Calculated properties

Crystal  Space group  Case  Functional  Result  lab value
B2 CoAl  -  -  GGA-PBEsol  formation energy from the elements -0.62 eV per atom  formation enthalpy -26.4 kcal/mol (CsCl type)
trigonal ordered Ga₀.₅Al₀.₅As  P3m1  +3.6% uniaxial strain along [0001]  GGA-PBEsol  strain energy Es 12.12 meV per atom; uniaxial stress (+ tensile, − compressive) 4.674 GPa  -
orthorhombic LuThPt₂  Pmmn  -  DFT-LDA  mass per unit volume 15.28 g/cm³; total density of states (TDOS) at EF 0.58 per eV per atom  -
orthorhombic CdS  Cmc2₁  -  Stillinger-Weber (force field)  cell volume per atom 24.8 Å^3/atom  CdS (F-43m): volume 24.81 Å³/atom (diffraction)
rhombohedral LuAl₃O₆  R3  -  HSE06@PBE  computed band gap Eg 7.22 eV  -
hexagonal AcAuSb  P6₃/mmc  -  r²SCAN  magnetic moment per atom 0.00 μB per atom  -
ZrTiSnSe₆  -  isolated sheet, +2.4% biaxial strain in its plane  GGA-PBEsol  hole conductivity effective mass (directional harmonic mean) 0.288 mₑ; strain energy Es 10.51 meV per atom; average in-plane stress (tensile positive) 1.678 N/m  -
orthorhombic SrMoO₄  I222  -  r²SCAN  formation energy from the elements -2.74 eV per atom  SrMoO4 (I41/a): formation enthalpy -1561.1 kJ/mol, or -2.6966 eV/atom (298 K)